Calculated properties

Calculations on full-Heusler SnNi2Ti with PBEsol yield a lowest zone-centre optic mode frequency (negative when imaginary) of 117.1 cm^-1.
Calculations on ZnSiN2 [P3m1] (-1% biaxial strain in the (10-10) plane) with PBEsol yield a calculated VBM–CBM gap of 0.78 eV.
With r²SCAN+rVV10, we obtain for GaCuKF6 [P4/nmm, tetragonal] a formation energy from the elements of -2.62 eV atom⁻¹.
Calculations on GeSiO4 [Cmmm] with r2SCAN yield an electron effective mass m* of 0.36 m0.
With r2SCAN, we obtain for face-centered tetragonal indium metal (+3% axial strain in the [100] direction) (remark: doubtful) a strain-induced change in total energy of -0.187 meV atom⁻¹.
With r²SCAN+U, we obtain for Sr3Co2O8 [R-3m] a calculated lowest direct bandgap of 1.29 eV.
With PET-MAD-S 1.6 (machine-learned potential), we obtain for Al2GaSb2As [I-4m2, tetragonal] a formation energy from the elements of -0.34 eV atom⁻¹.
Calculations on zinc-blende copper monobromide with r2SCAN yield a calculated lowest direct bandgap of 0.88 eV. In experiments on CuBr (F-43m), the band gap is 3.05 eV (zinc blende, 298 K).
With r2SCAN, we obtain for Zn2Li2GeTe5 [C2, monoclinic] a formation energy from the elements of -0.59 eV atom⁻¹.
Calculations on alpha-Ta2C [P-3m1] (+3% uniaxial strain along [0001]) with PBEsol yield a volume of 13.8 Å³ per atom. Experiment gives unstrained Ta2C (P-3m1) a volume of 13.77 Å³/atom (293 K, diffraction).
Calculations on fluorite-type strontium dichloride (+1% (110) biaxial strain) with PBE+D3(BJ) yield a strain-induced change in total energy of 0.965 meV atom⁻¹ and an average in-plane normal stress (+ tensile, − compressive) of 0.525 GPa.
With LDA (VWN), we obtain for cubic diamond (carbon) a calculated min. direct gap of 5.571 eV. Experiment gives it a smallest direct gap of 7.02 eV (diamond, single crystal, 295 K, type IIb, optical).
Calculations on potassium manganate(V) [Pmn21, orthorhombic] with PBE yield a theoretical density of 2.38 g/cc, a signed distance to the hull of all other phases (positive above) of -13 meV atom⁻¹ and a cohesive energy E_c of 4.08 eV atom⁻¹. Experiment gives K3MnO4 (phase not stated) a density of 2.78 g/cm³.
With r²SCAN+rVV10, we obtain for Ga2GeO5 [Pnnm] a theoretical density of 4.98 g/cc, a signed distance to the hull of all other phases (positive above) of 38 meV atom⁻¹ and a cohesive energy E_c of 5.06 eV atom⁻¹. As measured, it has a density of 4.98 g/cm³.
With r²SCAN+rVV10, we obtain for thallium tetracyanoborate [I41/a, tetragonal] a theoretical density of 3.14 g/cc, a signed distance to the hull of all other phases (positive above) of 510 meV atom⁻¹ and a cohesive energy E_c of 5.65 eV atom⁻¹. In the lab, it shows a density of 2.895 g/cm³ (tetragonal, calculated from X-ray cell).
Calculations on AlGa5As6 [Pmm2, orthorhombic] with PBEsol yield a calculated min. direct gap of 0.632 eV.
Calculations on Cs2MgSn2Sb4 [Ibam] with PBE yield a theoretical density of 4.46 g/cc, a signed distance to the hull of all other phases (positive above) of 31 meV atom⁻¹ and a cohesive energy E_c of 2.51 eV atom⁻¹.
Calculations on manganese monosulfide [P63/mmc, hexagonal] with r2SCAN yield a theoretical density of 4.25 g/cc. Measurements on MnS (cubic) find a density of 3.99 g/cm³ (298 K).
With r2SCAN, we obtain for OsRe [Pmma, orthorhombic] a volume of 14.3 Å³ per atom.
Calculations on TiAg2F7 [P21, monoclinic] (element: Ag) with PBEsol+U+V (U and V by linear response) yield an energy gap at the PBEsol+U+V level of 1.25 eV.
With mBJ, we obtain for Zn2Hg2CdS5 [Imm2, orthorhombic] (-1.5% (010) biaxial strain) an electron effective mass m* of 0.23 m0.
With r2SCAN, we obtain for LuSr2SbO6 [R-3, rhombohedral] a formation energy from the elements of -2.95 eV atom⁻¹.
With r2SCAN, we obtain for sodium potassium fluorosilicate [F-43m, cubic] a formation energy from the elements of -3.37 eV atom⁻¹.
With r2SCAN, we obtain for Cd2LaSi2 [I4/mmm, tetragonal] a formation energy from the elements of -0.34 eV atom⁻¹.